Simulation summary

Formula; Space group; Case; Functional; Remark; Result; experiment
HfRu₂PdIn₂; P4/mmm; -; r²SCAN; -; formation energy from the elements -0.54 eV/atom; -
GdScGe; I4/mmm; -; r²SCAN; -; "mean atoms-in-molecules (AIM) basin volume for Gd 21.3 Å3; mean atoms-in-molecules (AIM) basin volume for Sc 14.9 Å3; mean atoms-in-molecules (AIM) basin volume for Ge 33.9 Å3"; -
alpha-ZrSi; -; -; r2SCAN+rVV10; -; cell volume per atom 17.6 Å³/atom; volume = 17.41 Å³/atom (diffraction)
Fe₂Co₅; R-3m; -; GGA-PBEsol; -; cell volume per atom 10.5 Å³/atom; -
K₄P₂S₆; P2₁/c; -; r2SCAN+rVV10; -; formation energy from the elements -1.12 eV/atom; -
MgPdPt₂O₆; Cmmm; Mg interstitial (Mgᵢ); r2SCAN with HSE06 band edges; further charges may be stable; "number of unpaired electrons (q = +2) 0.00; number of unpaired electrons (q = +1) 1"; -
junction between Si₀.₂₅Ge₀.₇₅ and Si₀.₇₅Ge₀.₁₅₆₂₅Sn₀.₀₉₃₇₅ grown on Si₀.₂₅Ge₀.₇₅(001); -; -; HSE06 with spin–orbit coupling; -; "CBM of Si₀.₇₅Ge₀.₁₅₆₂₅Sn₀.₀₉₃₇₅ relative to Si₀.₂₅Ge₀.₇₅ -0.359 eV; VBM of Si₀.₂₅Ge₀.₇₅ relative to Si₀.₇₅Ge₀.₁₅₆₂₅Sn₀.₀₉₃₇₅ 0.198 eV; calculated E_g(Si₀.₂₅Ge₀.₇₅) 0.925 eV"; -
Zr₆MoRh₅; Cmmm; -; r²SCAN; -; "EFG tensor eigenvalue V_zz for Mo -0.75 ×10²¹ V/m²; Mo quadrupolar asymmetry parameter η_Q 0.49; Mo quadrupolar coupling constant C_Q (absolute value) 0.400 MHz; max. NQR freq. (Mo) 0.115 MHz"; -
ordered Zr₀.₅Ti₀.₅N; P-6; -; PET-MAD-S 1.6 (machine-learned potential); -; cell volume per atom 11.8 Å³/atom; -
UO₂(C₂O₄)·3H₂O; P2₁/c; -; r2SCAN+rVV10; -; elastic stiffness constant C46 1.9 GPa; -
Sr₂Ni₄Ga₃Si; P-4m2; -; r²SCAN; -; "CIELAB lightness L* 83; a* value -1; b* coordinate in CIELAB colour space 11; C* 11"; -
Re₅B₇; P6₃/mmc; -; r²SCAN; -; "elastic shear modulus 156.8 GPa; E-modulus 409 GPa"; -
HoSc2Mn9; R-3m; -; r²SCAN; 4f moments left out; "maximum local magnetic moment 3.61 μB; saturation magnetisation μ_0M_s 0.00 T; magnitude of the spin polarisation of the Fermi-level density of states 0.00 %"; -
Aea2 Si2CN4(100) on Fm-3m LiI(110); -; -; r2SCAN+rVV10 with HSE06 band edges; -; "VBM of Si₂CN₄ relative to LiI -1.42 eV; CBM of Si₂CN₄ relative to LiI -0.61 eV"; -
LaRu₂P₂; I4/mmm; -; r²SCAN; -; "R(450 nm) 47 %; R(550 nm) 43 %; R(633 nm) 43 %; R(650 nm) 43 %"; -
RbDyO₂; R-3m; -; r²SCAN; 4f levels left out; "band gap pressure coefficient 8.9 meV/GPa; calculated derivative of the band gap with respect to ln V -0.78 eV; calculated a_V (lowest direct gap) -0.12 eV; bulk modulus (K) 88.6 GPa"; -
NaTbSi₂O₆; P-1; -; r²SCAN; 4f levels left out; "energy above hull (E_hull) 1 meV/atom; ρ_calc 3.93 g cm⁻³"; -
Cs₃PS₃; R3m; neutral P on the S site (P_S), 28 atoms per supercell; GGA-PBEsol; -; "total spin magnetic moment of the cell 1 μB; maximum site-projected spin moment 0.164 μB"; -
ScPd₈Sb₂; Immm; antimony-121 Mössbauer spectra; r²SCAN; -; "chemical isomer shift of antimony with respect to InSb 1.64 mm/s; Sb quadrupole coupling constant -1.82 mm/s; EFG tensor eigenvalue V_zz for Sb 4.15 ×10²¹ V/m²; Sb quadrupolar asymmetry parameter η_Q 0.68"; -
Hf2Mn2In; Cmmm; -; r²SCAN; -; "Mn quadrupolar coupling constant C_Q (absolute value) 36.6 MHz; max. NQR freq. (Mn) 9.89 MHz; EFG tensor eigenvalue V_zz for In 13.7 ×10²¹ V/m²; In quadrupolar asymmetry parameter η_Q 0.63; In quadrupolar coupling constant C_Q (absolute value) 256 MHz; max. NQR freq. (In) 41.2 MHz"; -
NaZn(CO3)(OH); Pc; -; r²SCAN; -; "high-frequency relative permittivity 2.58; lattice contribution to the permittivity ε_latt 5.03; real part of the refractive index 1.61; Δn 0.105; optical reflectivity at photon energies below E_g 0.054; electronic part of the polarisability (α_el) 6.90 Å³ per formula unit"; -
SrLa₂Ag₆; P6/mmm; -; r²SCAN; -; "R(450 nm) 47 %; R(550 nm) 61 %; R(633 nm) 64 %; R(650 nm) 65 %"; -
Y2AuO2; I4/mmm; -; MACE-MPA-0 (machine-learned potential); -; "isotropic shear modulus μ (Hill approximation) 19.72 GPa; VRH-averaged elastic modulus E 54.48 GPa; elastic modulus C11 135.6 GPa; elastic modulus C12 63.55 GPa; elastic modulus C13 46.42 GPa; elastic modulus C33 111.1 GPa"; -
Ca₂Pd₄GaSi₃; P-4m2; -; r²SCAN; -; "palladium 4d occupation number per atom 9.3; occupied Pd 4d band centre relative to E_F -3.97 eV; gallium 4s occupation number per atom 1.3; occupied Ga 4s band centre relative to E_F -6.66 eV; gallium 4p occupation number per atom 2.3; occupied Ga 4p band centre relative to E_F -3.28 eV"; -
Sr₂₄TiGe₇O₄₀; Imm2; -; r2SCANh; -; "calculated band gap with SOC 4.42 eV; ρ_calc 5.15 g cm⁻³; formation energy with respect to competing phases 30 meV/atom"; -
SnGe5Si2; R3m; -; PET-MAD-S 1.6 (machine-learned potential); without LO-TO splitting; highest-frequency Γ mode without LO–TO splitting 466 cm-1; -
VPd3Au12; P4/mmm; neutral Pd-on-Au antisite (site 2 of 5), 32-atom cell, from the pure elements; GGA-PBEsol; -; ΔE_f -0.14 eV; -
LaCuAl3; I4mm; -; r²SCAN; -; "ρ_calc 4.80 g cm⁻³; formation energy with respect to competing phases -31 meV/atom; E_coh 4.23 eV/atom; DOS(E_F) 0.27 per eV per atom"; -
PbAs2O6; P-31m; bands: hse06, direction: fastest, kelvin: 300, field: 100, length: 50; ensemble Monte Carlo (on r2SCAN's valleys corrected by HSE06); -; "maximum of the electron velocity–field curve 1.68 10⁷ cm/s; field strength at which the electron drift velocity rises to 90% of its maximum 380 kV/cm; field E_p at the maximum of the electron velocity-field characteristic 550 kV/cm; relative decrease in electron velocity between the peak-velocity field and twice that field 30 %; drift velocity of electrons in an electric field of 100 kV/cm 0.67 10⁷ cm/s; electron ⟨E⟩ at 100 kV/cm 0.051 eV"; -
Co2Pd2Pt3; C2/m; -; r²SCAN; -; "d ln μ/d ln V of the magnetic moment μ 0.11; bulk modulus (K) 215 GPa"; -
ZnAl₂Te₂Se₂; C2; -; r2SCAN+rVV10 shifted to the HSE06 gap; -; "calculated absorption onset relative to the band gap 0.41 eV; energy at which direct absorption first reaches 10 per micrometre 3.51 eV; α_dir(589 nm) 0.00 per μm; limiting efficiency of a 0.5-micrometre-thick solar cell based on the direct absorption spectrum 7.9 %"; -
BaSrFeRuO₆; F-43m; superlattice, 1/1 stacking; r²SCAN; not the ground state; cell volume per atom 12.6 Å³/atom; -